Reported measurements

[measured] H3C5S2N2 (P21, Z = 2, 296 K, diffraction): unit cell volume = 298.3 Å³, or 12.43 Å³ per atom
[measured] Yb6Fe23 (Th6Mn23 type, Fm-3m, 116 atoms per cell): unit cell volume = 1704 Å³, or 14.69 Å³ per atom
[measured] GdI3 (R-3, hexagonal axes, Z = 6): unit cell volume = 1027 Å³, or 42.78 Å³ per atom
[measured] Mn2P (Fe2P type, P-62m, 9 atoms per cell, Mn-rich limit): unit cell volume = 110.8 Å³, or 12.31 Å³ per atom
[measured] Be (hcp, P63/mmc, 2 atoms per cell, single crystal, 293 K, 99.0% Be, X-ray diffraction): unit cell volume = 16.23 Å³, or 8.11 Å³ per atom
[measured] KNa3Al4Si4O16 (nepheline, P63, 56 atoms per cell): unit cell volume = 733 Å³, or 13.09 Å³ per atom
[measured] MnCoSi (Pnma, Z = 4, diffraction): unit cell volume = 148.1 Å³, or 12.34 Å³ per atom
[measured] NaInS2 (α-NaFeO2 type, R-3m, hexagonal axes, 12 atoms per cell, X-ray diffraction): unit cell volume = 249.1 Å³, or 20.76 Å³ per atom